Simulation summary

Sr4Pd3Pt [Pmm2, no. 25] by r²SCAN -> elastic tensor component C11 66.6 GPa, elastic tensor component C12 32.2 GPa, elastic tensor component C13 30.6 GPa, elastic tensor component C22 71.3 GPa, elastic tensor component C23 39.8 GPa, elastic tensor component C33 70.6 GPa
CsCl-type CoSi by r2SCAN with spin–orbit coupling -> μ_orb of Co (spins ∥ a) 0.016 μ_B, μ_orb of Si (spins ∥ a) 0.003 μ_B
BaCu [Pnma, no. 62] by r²SCAN -> nearest-neighbour spacing d(Cu–Cu) 2.43 Å, shortest Ba–Cu distance 3.24 Å
Sr2La2Mg2TaSbO12 [P21, no. 4] by a hybrid's calculation of manganese's light (HSE06 ΔSCF on r2SCAN+U's structure, scaled to measurement) -> luminescence energy of divalent manganese 1.73 eV
PdSnSe4 [P2/m, no. 10] by r2SCAN+rVV10 -> palladium 4d occupation number per atom 8.7, occupied Pd 4d band center relative to the Fermi level -4.19 eV, tin 5s occupation number per atom 1.3, occupied Sn 5s band center relative to the Fermi level -8.10 eV, tin 5p occupation number per atom 2.1, selenium 4p occupation number per atom 4.3
C10H13N5OS [C2, no. 5] by r2SCAN+rVV10 shifted to the HSE06 gap -> principal index of refraction at λ = 589 nm with vibration direction 34° from c 1.64, refractive index along the b axis at 589 nm 1.88, principal refractive index at 589 nm (28° from a) 2.04
Rb2PdH6 [Fm-3m, no. 225], +0.8% uniaxial deformation along [110] by HSE06+BSE -> lowest bright exciton energy 3.830 eV, RI at 589 nm (incl. excitons) 1.970
Co2HfCSi [Cmcm, no. 63], neutral O interstitial, supercell size: 30 atoms, reference: pure elements by SOGGA (remark: doubtful: it includes the strain energy of another functional's geometry) -> energy of formation 0.20 eV
C3H4KN7O [P21, no. 4] by r²SCAN (remark: signs depend on the cell's orientation) -> second-order non-linear optical coefficient d22 -0.82 pm/V, second-order non-linear optical coefficient d23 0.36 pm/V, second-order non-linear optical coefficient d16 0.09 pm/V, second-order non-linear optical coefficient d14 0.00 pm/V
B20 FeSi by LDA (remark: without LO-TO splitting) -> highest optical phonon frequency at Γ 489 cm⁻¹; vs experiment: highest zone-centre phonon 436 cm⁻¹ (cubic B20, Raman scattering)
Pd2MoO6 [P42/mnm, no. 136] by r²SCAN -> net magnetic moment μ 0.00 μ_B/atom
Im-3m Na(110) on an I4/mmm Ba2ZrS4(001) substrate by r2SCAN+rVV10 (remark: this method failed a lab check: work of separation) -> work of separation 0.601 J/m^2